* K₂NaGa₃F₁₂ [R-3m]: hybrid DFT (HSE06) calculated bandgap energy 7.80 eV
* AuS [I41/a]: hybrid DFT (HSE06) calculated bandgap energy 0.89 eV
* CuAl2Si [P63/mmc]: DFT (r2SCAN) calculated bandgap energy 0.00 eV
* ScIrH₃ [Cmcm]: DFT (r2SCAN) calculated bandgap energy 0.00 eV
* (010) Ag₂SiSeTe₂ surface [Cmc2₁], 11.1 Å thick layer: DFT (PBEsol) calculated bandgap energy 0.61 eV
* defect chalcopyrite CdGa₂S₄ [I-4]: hybrid DFT (HSE06) calculated bandgap energy 3.30 eV [experiment: band gap = 3.4 eV (indirect, optical absorption)]
* Mg₃Ga₂Se₆ [R3]: hybrid DFT (HSE06) calculated bandgap energy 2.38 eV
* SnSiTe3 [P-31m]: hybrid DFT (HSE06) calculated bandgap energy 0.00 eV
* SrCuSeF [P4/nmm], lattice parameters set to SrCuSF values: hybrid DFT (HSE06) calculated bandgap energy 3.09 eV [experiment: SrCuSeF (P4/nmm): band gap = 2.8 eV (film, UV-vis-NIR optical transmission)]
* InGaNBi [Pm]: DFT (PBEsol) calculated bandgap energy 0.00 eV
* NaSr2 [I4/mmm]: DFT (r2SCAN) calculated bandgap energy 0.00 eV
* MgNi2O4 [I41/a], spins alternating (001) planes: DFT (PBEsol) calculated bandgap energy 0.00 eV